mitrofanovite Pt₃Te₄ was studied in r²SCAN, where its ρ(300 K) equals 19.0 micro-ohm cm. In experiments on Pt3Te4 (R-3m), the resistivity is 26 μΩ cm (trigonal layered mitrofanovite, single crystal, in the basal plane, 295 K, four-point probe).

ZrNbC₂ (R3̄m, no. 166) was studied in r²SCAN, where its ρ(300 K) equals 22.5 micro-ohm cm. In experiments on Zr0.5Nb0.5C (alloy, Fm-3m), the resistivity is 68 μΩ cm (before irradiation).

V₆RuMo (Amm2, no. 38) was studied in r²SCAN, where its ρ(300 K) equals 20.7 micro-ohm cm.

Within r²SCAN, Y₅RuCu₄ (P4/mmm, no. 123) is found to have a ρ(300 K) of 26.0 micro-ohm cm.

RhCu₂Al₃ (Cmmm, no. 65) was studied in r²SCAN, where its ρ(300 K) equals 8.7 micro-ohm cm.

Within r²SCAN, MoNi₃ (Pmmn, no. 59) is found to have a ρ(300 K) of 22.0 micro-ohm cm.

Au₂SnSb (P4/mmm, no. 123) was studied in r²SCAN, where its ρ(300 K) equals 11.3 micro-ohm cm.

CaRu₂Ge₂ (I4/mmm, no. 139) was studied in r²SCAN, where its ρ(300 K) equals 26.0 micro-ohm cm.